Task: estimate the r2SCAN+rVV10 result for Bi2Se3 in P-3m1.
Answer: calculated least direct gap 0.73 eV and calculated band gap with spin-orbit coupling 0.11 eV
In experiments on Bi2Se3 (tetradymite, R-3m), the band gap is 0.27 eV (298 K). In experiments on Bi2Se3 (trigonal layered, R-3m), the band gap is 0.2 eV (optical measurement).

Q: What does HSE06 hybrid DFT give for HfTa(PO4)3 in R3c?
A: The calculated least direct gap is 5.54 eV, the calculated band gap with spin-orbit coupling is 5.46 eV and the calculated least direct gap with spin-orbit coupling is 5.46 eV.

Q: What does HSE06 hybrid DFT give for O3RbRuSr in C2/m?
A: The calculated least direct gap is 2.28 eV.

Q: What does DD-RSH-CAM with spin-orbit coupling give for CsSbS2 in P21/c (on the r2SCAN+rVV10 structure)?
A: The calculated least direct gap is 3.37 eV.

Q: What does r2SCAN-L give for β-SrCN2 in R-3m?
A: The calculated least direct gap is 4.21 eV.

Task: estimate the HSE06 hybrid DFT result for KMnCl3·2H2O in P-1.
Answer: calculated least direct gap 5.08 eV

Task: estimate the r2SCAN+rVV10 result for C20H12Cl4N2O2 in P-1.
Answer: calculated least direct gap 3.44 eV

Task: estimate the HSE06 hybrid DFT result for C18H12CrF6 in P-1.
Answer: calculated least direct gap 2.79 eV and calculated band gap with spin-orbit coupling 2.69 eV

Q: What does PBE0 give for CaLaLuO4 in Pnma?
A: The calculated least direct gap is 5.33 eV, the calculated band gap with spin-orbit coupling is 5.31 eV, the density is 6.91 g/cm³ and the energy above competing phases is 83 meV/atom.

Task: estimate the HSE06 hybrid DFT result for Br6CrSr2 in P2_1/c.
Answer: calculated least direct gap 2.96 eV

Q: What does r2SCAN meta-GGA give for vysotskite (PdS) in P4_2/m?
A: The calculated least direct gap is 0.29 eV.
Measurements on it find a band gap of 1.6 eV.

Task: estimate the HSE06 hybrid DFT result for Rb3La3USe8 in R-3m.
Answer: calculated least direct gap 2.74 eV

Task: estimate the HSE06 hybrid DFT result for CuKSe4Y2 in Cmcm.
Answer: calculated least direct gap 1.92 eV and calculated band gap with spin-orbit coupling 1.66 eV

Task: estimate the HSE06 hybrid DFT result for C12H8Br2O2S in C2/c.
Answer: calculated least direct gap 4.36 eV and calculated band gap with spin-orbit coupling 4.30 eV

Task: estimate the r2SCAN+rVV10 result for C16H13ClO3S in P-1.
Answer: calculated least direct gap 3.23 eV

Q: What does HSE06 hybrid DFT give for RhS6V3 in P-1?
A: The calculated least direct gap is 1.10 eV.

Q: What does HSE06 hybrid DFT give for BaCrO4 in P2_1/c?
A: The calculated least direct gap is 4.41 eV and the calculated band gap with spin-orbit coupling is 4.37 eV.
Measurements on BaCrO4 (Pnma) find an optical gap of 2.63 eV (at an unstated temperature) and a band gap of 2.63 eV.

Task: estimate the HSE06 hybrid DFT result for AlF6RbV in Imma.
Answer: calculated least direct gap 3.55 eV

Q: What does HSE06 hybrid DFT give for N2SSr2 in C2/c?
A: The calculated least direct gap is 1.80 eV.

Q: What does HSE06 hybrid DFT give for Bi4MgO9 in P2/c?
A: The calculated least direct gap is 2.56 eV, the calculated band gap with spin-orbit coupling is 2.39 eV and the calculated least direct gap with spin-orbit coupling is 2.57 eV.

Task: estimate the r2SCAN meta-GGA result for GaO3Sc in C2/m (no spin).
Answer: calculated least direct gap 4.18 eV

Task: estimate the HSE06 hybrid DFT result for O3Rb3SV in P2_1/m.
Answer: calculated least direct gap 4.39 eV and calculated band gap with spin-orbit coupling 4.38 eV

Q: What does HSE06 hybrid DFT give for EuAl4S7 in Pmn21?
A: The calculated least direct gap is 3.37 eV.

Task: estimate the HSE06 hybrid DFT result for CaCdISb in R-3m.
Answer: calculated least direct gap 1.40 eV, calculated band gap with spin-orbit coupling 1.16 eV and calculated least direct gap with spin-orbit coupling 1.18 eV